Calculated properties

We ran DFT-r2SCAN on tetragonal Ta₂LaLi₂O₇ (I4/mmm, No. 139) and found that its interband ε2 (0.5 eV) is 0.66, its interband ε2 (0.75 eV) is 6.4, its interband ε2 (1 eV) is 3.5, its interband ε2 (1.25 eV) is 2.6, its interband ε2 (1.5 eV) is 2.2 and its interband ε2 (2 eV) is 0.53.
We ran DFT-HSE06 on tetragonal Rh₂CuO₄ (I4₁/amd, No. 141) and found that its sizes of the largest moments within atomic spheres (Cu) is 0.72 μB. Experimentally, it has an ordered moment of 0.56 μB (tetragonally distorted spinel, powder, for Cu, 4 K, neutron scattering).
When Cs3Nb2Br9 (P63/mmc) is calculated with r2SCAN+rVV10, the rms displacement along one axis at 298 K (Cs) is 0.165 Å, the rms displacement along one axis at 298 K (Nb) is 0.119 Å and the rms displacement along one axis at 298 K (Br) is 0.151 Å.
When p-type carriers in monoclinic Mg₃Ba₂H₁₀ (C2/m, No. 12) is calculated with r2SCAN+SOC, the Seebeck coefficient at 600 K (doping 1e+18 per cm³) is 731 μV/K, the Seebeck coefficient at 600 K (doping 1e+19 per cm³) is 532 μV/K, the Seebeck coefficient at 600 K (doping 1e+20 per cm³) is 335 μV/K and the Seebeck coefficient at 600 K (doping 1e+21 per cm³) is 140 μV/K.
When orthorhombic Ba₂GdC₂O₆F₃ (Pbcn, No. 60) is calculated with DFT-r2SCAN, the effective density of valence states at 300 K is 1.7e+21 per cm³, the distance to the next valence band of its spin is 0.00 eV and the distance to the valence top of the other spin is 0.07 eV.
We ran DFT-PBEsol on trigonal Cu₃Ag₂Ru (P3m1, No. 156) and found that its energy of formation is 0.24 eV/atom.
When a 2D form of SnTiTeS₃ is calculated with TASK (remark: doubtful), the work function is 5.65 eV.
When hexagonal InNb₄C₂N (P-6m2, No. 187) is calculated with DFT-r2SCAN (remark: metallic, and in good metals electrons carry most of the heat), the bulk over shear modulus is 1.69, the longitudinal sound speed is 6.84 km/s, the transverse sound speed is 3.94 km/s, the mean sound speed is 4.37 km/s, the Debye temperature is 546 K and the minimum lattice thermal conductivity is 1.4 W/(m K).
When an oxygen vacancy in O3-RhNaO₂ (in the growth that favours it most) is calculated with r2SCAN with HSE06 band edges, the formation energy with Fermi level in mid gap is 1.02 eV.
When monoclinic In₄P₆S₁₈ (P2₁/c, No. 14) is calculated with r2SCAN+rVV10, the mean Bader basin volume (In) is 15.6 Å³, the mean Bader basin volume (P) is 10.7 Å³ and the mean Bader basin volume (S) is 27.9 Å³.
We ran PBEsol+DMFT at 600 K with a fixed double counting, paramagnetic on tetragonal CoCuSe₂ (P-42m, No. 111) (double counting: fixed, bands: pbesol, kelvin: 600) and found that its paramagnet's gap by DMFT is 0.0 eV, its mass enhancement by DMFT is 1.68, its electronic heat capacity coefficient γ by DMFT, per formula unit is 14.6 mJ/(mol K²), its paramagnet's largest lasting local moment along one axis by DMFT is 0.78 μB and its largest instantaneous local moment along one axis by DMFT is 1.68 μB.
When monoclinic BiAgSr₂O₆ (P2₁/c, No. 14) is calculated with DFT-r2SCAN, the mean electron mass is 3.60 m_e.
We ran DFT-r2SCAN on RaZnOS (Cmcm) and found that its field gradient Vzz (Ra) is -17.2 ×10²¹ V/m², its field gradient's asymmetry (Ra) is 0.16, its field gradient Vzz (Zn) is -1.27 ×10²¹ V/m², its field gradient's asymmetry (Zn) is 0.11, its quadrupole coupling size (Zn) is 3.76 MHz and its highest NQR line (Zn) is 1.13 MHz.
We ran r2SCAN with HSE06 band edges on a phosphorus vacancy in monoclinic Al₂Ca₃P₄ (C2/c, No. 15) (site 8f at 0.16 0.09 0.94) and found that its transition level above valence band (+3/+2) is 0.04 eV, its transition level below conduction band (+3/+2) is 1.89 eV, its transition level above valence band (+2/+1) is 0.18 eV, its transition level below conduction band (+2/+1) is 1.75 eV, its transition level above valence band (+1/0) is 1.40 eV and its transition level below conduction band (+1/0) is 0.53 eV.
We ran DFT-r2SCAN on monoclinic Zn₃Au₂Y (C2/m, No. 12) and found that its interband ε2 (3 eV) is 12 and its interband ε2 (5 eV) is 6.4.
We ran mBEEF on rhombohedral Pd₆S (R-3m, No. 166) and found that its density of states within about 0.2 eV of the Fermi level is 0.795 states/eV per atom.
When rhombohedral Mg₃CdS₃Se (R3m, No. 160) is calculated with PET-OMat-S (machine-learned potential), the volume is 24.8 Å³/atom.
We ran r2SCAN+U on rhombohedral Mn₄MgO₈ (R-3m, No. 166) and found that its electrons per atom (filled shells, Mn 3d) is 4.9, its band centre from the valence band top (filled shells, Mn 3d) is -4.28 eV, its electrons per atom (filled shells, O 2p) is 5.0 and its band centre from the valence band top (filled shells, O 2p) is -3.90 eV.
We ran DFT-r2SCAN on triclinic AgGeF₆ (P-1, No. 2) (at 300 K) and found that its lattice thermal conductivity within one 100 nm grain (a) is 2.8 W/(m K), its lattice thermal conductivity within one 100 nm grain (b) is 2.2 W/(m K) and its lattice thermal conductivity within one 100 nm grain (c) is 3.4 W/(m K).
When the orthorhombic Nb₂C(100)/rhombohedral BaSnF₆(11-20) interface, lattice match 2 is calculated with r2SCAN+rVV10, the shortest distance across is 2.02 Å and the interface dipole is -0.989 eV.
When trigonal MnCoZnF₆ (P-31c, No. 163) is calculated with r2SCAN+U, the Curie temperature is 45 K, the mean field temperature is 62 K, the Curie Weiss temperature is -58 K, the magnon bandwidth is 11 meV, the spin wave stiffness is 74 meV Å² and the exchange stiffness is 0.55 pJ/m.
We ran r2SCAN+rVV10 on the hexagonal WC(10-11)/orthorhombic PtGe(001) interface and found that its work of separation is 3.08 J/m², its shortest distance across is 2.08 Å and its contact potential is -0.526 eV.
We ran DFT-PBEsol on orthorhombic V₂Sn₂CGe₃ (Pmm2, No. 25) and found that its density is 5.695 g/cm³, its mean distance to the nearest neighbour is 2.318 Å, its lattice constant a is 2.964 Å, its lattice constant b is 4.246 Å, its lattice constant c is 13.19 Å and its mean distance from the V site to its first shell of neighbours is 2.250 Å.
We ran DFT-r2SCAN on cubic BiRh₂Li (Fm-3m, No. 225) and found that its density is 11.23 g/cm³, its energy above competing phases is 21 meV/atom, its cohesive energy is 3.96 eV/atom and its states at Fermi level is 0.52 per eV per atom.
We ran r2SCAN+rVV10 on orthorhombic Y₂SeS₂ (Immm, No. 71) (at 600 K) and found that its median free path (heat carriers) is 12 nm, its median speed (heat carriers) is 2.5 km/s and its median lifetime (heat carriers) is 5.5 ps.
We ran DFT-r2SCAN on A15 AuNb₃ (+1% biaxial strain in the (110) plane, other dimensions held) and found that its lowest optical phonon at the zone centre (negative if imaginary) is 74.62 cm⁻¹.
When rhombohedral PaFrAs₂ (R-3m, No. 166) is calculated with r2SCAN+rVV10, the mean Bader charge (Fr) is 0.73 e, the mean Bader charge (Pa) is 1.91 e and the mean Bader charge (As) is -1.32 e.
We ran r2SCAN+rVV10 shifted to the HSE06 gap on RuBr4 (P2/m) and found that its refractive index at 589 nm (at 44° from c) is 3.21, its refractive index at 589 nm (along b) is 2.51 and its refractive index at 589 nm (at 42° from a) is 2.61.
We ran DFT-HSE06 on tetragonal Al₄InN₄As (I-4, No. 82) and found that its energy of formation is -0.88 eV/atom.
We ran r2SCAN+rVV10 on triclinic MoGaSbSe₅ (P1, No. 1) and found that its calculated least direct gap is 1.00 eV.
When monoclinic ZnV₃O₁₃P₃ (P2₁/m, No. 11) is calculated with r2SCAN+U, the electrons per atom (filled shells, O 2p) is 5.0 and the band centre from the valence band top (filled shells, O 2p) is -5.08 eV.
When tetragonal ZrCo₂Si₂ (I4/mmm, No. 139) is calculated with DFT (LDA), the volume is 12.9 Å³/atom.